Computed values

| Formula | Space group | System | Method | Remark | Result | measured |
|---|---|---|---|---|---|---|
| InWTi2 | P4/mmm | under uniaxial strain of +2% in the [110] direction | WC | - | electronic DOS in a window of about ±0.2 eV centered on the Fermi energy 0.664 states/eV per atom; Fermi-surface average of v_F 3.284 10⁵ m/s | - |
| L12 Pt3Cr | - | - | optB88-vdW | - | electronic DOS in a window of about ±0.2 eV centered on the Fermi energy 1.307 states/eV per atom; Fermi-surface average of v_F 3.126 10⁵ m/s; degree of spin polarisation around E_F 54.59 %; maximum site-projected spin moment 2.958 μB | ordered moment = 2.88 μB (for Cr, polarized neutron diffraction) |
| Hf5Zn2Al | I4/mmm | - | HSE06 | - | electronic DOS in a window of about ±0.2 eV centered on the Fermi energy 0.691 states/eV per atom; G_Hill 51.44 GPa; Hill-averaged Young's modulus 132.9 GPa; single-crystal elastic constant C11 165.4 GPa; single-crystal elastic constant C12 76.97 GPa; single-crystal elastic constant C13 85.70 GPa | - |
| VHfSe3Te | P3m1 | - | rVV10 | - | electronic DOS in a window of about ±0.2 eV centered on the Fermi energy 0.549 states/eV per atom; degree of spin polarisation around E_F 67.75 %; G_Hill 16.24 GPa; Hill-averaged Young's modulus 42.41 GPa; single-crystal elastic constant C11 70.60 GPa; single-crystal elastic constant C12 33.87 GPa | - |
| NiInSb | F-43m | - | HSE06 | - | electronic DOS in a window of about ±0.2 eV centered on the Fermi energy 0.269 states/eV per atom; Fermi-surface average of v_F 9.267 10⁵ m/s | - |
| Pd2Co7 | P-31m | - | r2SCAN | - | electronic DOS in a window of about ±0.2 eV centered on the Fermi energy 0.775 states/eV per atom; degree of spin polarisation around E_F -67.01 %; maximum site-projected spin moment 2.090 μB | - |
| ZnMoNbTi | P4mm | - | HSE06 | - | electronic DOS in a window of about ±0.2 eV centered on the Fermi energy 0.652 states/eV per atom; Fermi-surface average of v_F 3.464 10⁵ m/s; G_Hill 37.03 GPa; Hill-averaged Young's modulus 103.1 GPa; single-crystal elastic constant C11 261.5 GPa; single-crystal elastic constant C12 142.3 GPa | - |
| full-Heusler AlFeCo2 | - | - | rMS-RPBEl | - | electronic DOS in a window of about ±0.2 eV centered on the Fermi energy 0.210 states/eV per atom; Fermi-surface average of v_F 7.442 10⁵ m/s; degree of spin polarisation around E_F 96.11 %; maximum site-projected spin moment 2.801 μB | CoFe0.5Al0.5 (Pm-3m): ordered moment = 2.68 μB (film, 10 nm, for Fe, 300 K, XMCD sum rules) |
| Sn4NiCuZrHf | Pmm2 | - | PBEsol | - | electronic DOS in a window of about ±0.2 eV centered on the Fermi energy 0.544 states/eV per atom | - |
| InNb3 | Pm-3n | (001) biaxial strain, ε = +1% | r2SCAN | - | electronic DOS in a window of about ±0.2 eV centered on the Fermi energy 1.474 states/eV per atom; strain energy 2.397 meV atom⁻¹; mean in-plane stress σ_∥ (positive = tensile) 2.279 GPa | - |
| CuPtTi | P4/nmm | - | HSE06 | - | electronic DOS in a window of about ±0.2 eV centered on the Fermi energy 0.262 states/eV per atom | - |
| Ti6Ta | I4/mmm | - | r2SCAN | - | electronic DOS in a window of about ±0.2 eV centered on the Fermi energy 1.943 states/eV per atom | - |
| ordered Sn3Te0.5Se1.5 | Amm2 | - | HSE06 | - | electronic DOS in a window of about ±0.2 eV centered on the Fermi energy 0.321 states/eV per atom | - |
| Ni2PdLu3 | P4/mmm | (100) biaxial strain, ε = +2% | r2SCAN | - | electronic DOS in a window of about ±0.2 eV centered on the Fermi energy 0.604 states/eV per atom; strain energy 7.946 meV atom⁻¹; mean in-plane stress σ_∥ (positive = tensile) 3.644 GPa | - |
| TiRu3P2 | Pmc21 | (010) surface, 6.8 Å film | PBEsol | doubtful: the average over energy may be far from the value at the Fermi level itself, and can even change the other way | electronic DOS in a window of about ±0.2 eV centered on the Fermi energy 0.777 states/eV per atom | - |
| GaZr2B | R-3m | (11-20) biaxial strain, ε = -1% | r2SCAN+SOC | - | electronic DOS in a window of about ±0.2 eV centered on the Fermi energy 0.416 states/eV per atom; Fermi-surface average of v_F 5.219 10⁵ m/s; strain energy 2.507 meV atom⁻¹; mean in-plane stress σ_∥ (positive = tensile) -2.238 GPa | - |
| NbMoRu | P4/nmm | - | rev-vdW-DF2 | - | electronic DOS in a window of about ±0.2 eV centered on the Fermi energy 0.763 states/eV per atom | - |
| MgRh2NiC | P4/mmm | -2.4% biaxial strain in the (110) plane, other dimensions held | PBEsol | - | electronic DOS in a window of about ±0.2 eV centered on the Fermi energy 0.251 states/eV per atom; strain energy 22.66 meV atom⁻¹; mean in-plane stress σ_∥ (positive = tensile) -13.21 GPa | - |
| Rh2BaB2 | I4/mmm | - | MS2 | - | electronic DOS in a window of about ±0.2 eV centered on the Fermi energy 0.237 states/eV per atom | - |
| PtCuF6 | R-3 | - | MS1 | - | electronic DOS in a window of about ±0.2 eV centered on the Fermi energy 0.615 states/eV per atom; degree of spin polarisation around E_F -100 %; maximum site-projected spin moment 0.809 μB | - |
| Sc3CPb | Pm-3m | using the Sc3BPb cell parameters | WC | - | electronic DOS in a window of about ±0.2 eV centered on the Fermi energy 0.559 states/eV per atom | - |
| Sc3O | P6322 | - | HSE06 | - | electronic DOS in a window of about ±0.2 eV centered on the Fermi energy 0.716 states/eV per atom | - |
| Cu3AsS4 | P-43m | external pressure of 0.5 GPa | r2SCAN | - | electronic DOS in a window of about ±0.2 eV centered on the Fermi energy 0.267 states/eV per atom | - |
| Ni5CoFe2 | Pmmm | - | LDA | - | electronic DOS in a window of about ±0.2 eV centered on the Fermi energy 0.697 states/eV per atom; degree of spin polarisation around E_F -53.82 %; maximum site-projected spin moment 2.659 μB | - |